{"compound": "orthorhombic NiCuNa2F7", "space_group": "Imma, no. 74", "method": "HSE", "computed minimum direct band gap [eV]": 1.97}
{"compound": "triclinic Rb2U3O14Te2", "space_group": "P-1, no. 2", "method": "HSE", "computed minimum direct band gap [eV]": 4.00, "computed band-gap energy (incl. SOC) [eV]": 3.54, "computed direct gap Eg,dir with spin-orbit coupling included [eV]": 3.65}
{"compound": "monoclinic CoP2", "space_group": "P21/c, no. 14", "method": "HSEsol", "computed minimum direct band gap [eV]": 0.63, "expt.": "band gap = 0.34 eV (powder, temperature dependence of resistivity)"}
{"compound": "orthorhombic La2BaO4", "space_group": "Pnma, no. 62", "method": "HSE", "computed minimum direct band gap [eV]": 4.66, "computed band-gap energy (incl. SOC) [eV]": 4.53, "density [g/cc]": 6.36, "formation energy with respect to competing phases [meV atom⁻¹]": 3}
{"compound": "orthorhombic GaTb3O6", "space_group": "Cmc21, no. 36", "method": "HSE", "remark": "4f levels left out", "computed minimum direct band gap [eV]": 5.47}
{"compound": "rhombohedral Ca2SrSbO6", "space_group": "R-3, no. 148", "method": "HSE", "computed minimum direct band gap [eV]": 0.58}
{"compound": "triclinic Ga2CuSeS3", "space_group": "P1, no. 1", "method": "HSE", "computed minimum direct band gap [eV]": 0.73}
{"compound": "monoclinic MoNa8K7C16", "space_group": "Pm, no. 6", "method": "HSE", "computed minimum direct band gap [eV]": 1.67}
{"compound": "FrTe3Se", "space_group": "P-1", "method": "r²SCAN+rVV10", "computed minimum direct band gap [eV]": 0.80, "computed band-gap energy (incl. SOC) [eV]": 0.75, "computed direct gap Eg,dir with spin-orbit coupling included [eV]": 0.75}
{"compound": "orthorhombic Cr2O9P2", "space_group": "Pnma, no. 62", "method": "HSE", "computed minimum direct band gap [eV]": 0.54}
{"compound": "fluorite UO2", "system": "geometry: r2SCAN+U", "method": "PBE0", "computed minimum direct band gap [eV]": 3.28, "expt.": "band gap = 2.1 eV (fluorite (cubic), single crystal, spectroscopic ellipsometry)"}
{"compound": "monoclinic MoSbO5", "space_group": "Pc, no. 7", "method": "r²SCAN+rVV10", "computed minimum direct band gap [eV]": 1.58}
{"compound": "monoclinic Nb2O13Se4", "space_group": "Pc, no. 7", "method": "r²SCAN", "computed minimum direct band gap [eV]": 2.84}
{"compound": "rhombohedral Zn2BiCsCl8", "space_group": "R-3, no. 148", "method": "HSE", "computed minimum direct band gap [eV]": 4.58, "computed band-gap energy (incl. SOC) [eV]": 3.47, "computed direct gap Eg,dir with spin-orbit coupling included [eV]": 3.47}
{"compound": "orthorhombic WBa2PN5", "space_group": "Pnma, no. 62", "method": "r²SCAN", "computed minimum direct band gap [eV]": 2.90}
{"compound": "monoclinic PdZnLa2O6", "space_group": "P21/c, no. 14", "method": "HSE", "computed minimum direct band gap [eV]": 2.95, "computed band-gap energy (incl. SOC) [eV]": 2.90}
{"compound": "Fr2ZnF6", "space_group": "Fm-3m", "method": "HSE", "computed minimum direct band gap [eV]": 2.08, "computed band-gap energy (incl. SOC) [eV]": 1.87}
{"compound": "monoclinic WGaNaO5", "space_group": "C2/c, no. 15", "method": "HSE", "computed minimum direct band gap [eV]": 3.89, "computed band-gap energy (incl. SOC) [eV]": 3.82, "computed direct gap Eg,dir with spin-orbit coupling included [eV]": 3.82}
{"compound": "cubic Ba4SiP4", "space_group": "P-43n, no. 218", "method": "HSE", "computed minimum direct band gap [eV]": 1.75, "computed band-gap energy (incl. SOC) [eV]": 1.73}
{"compound": "tetragonal ZrHf2GeO8", "space_group": "I-42m, no. 121", "method": "PBE0", "computed minimum direct band gap [eV]": 6.88, "computed band-gap energy (incl. SOC) [eV]": 6.79, "density [g/cc]": 8.29, "formation energy with respect to competing phases [meV atom⁻¹]": 14}
{"compound": "Ag2CdGeTe4", "space_group": "I-4", "method": "HSEsol", "computed minimum direct band gap [eV]": 0.83, "computed band-gap energy (incl. SOC) [eV]": 0.57, "density [g/cc]": 6.08, "formation energy with respect to competing phases [meV atom⁻¹]": -10}
{"compound": "FrTl3Cl8", "space_group": "P-3m1", "method": "HSE", "computed minimum direct band gap [eV]": 3.11, "computed band-gap energy (incl. SOC) [eV]": 2.97, "computed direct gap Eg,dir with spin-orbit coupling included [eV]": 3.07}
{"compound": "tetragonal In2ZnS4", "space_group": "I-4, no. 82", "method": "HSE", "computed minimum direct band gap [eV]": 2.66, "computed band-gap energy (incl. SOC) [eV]": 2.63, "expt.": "In2ZnS4 (hexagonal, P63mc): band gap = 2.5 eV (powder, 300 K, UV-Vis diffuse reflectance); In2ZnS4 (phase not stated): band gap = 2.4 eV"}
{"compound": "monoclinic NbYbSr2O6", "space_group": "P21/c, no. 14", "method": "HSE", "computed minimum direct band gap [eV]": 4.94}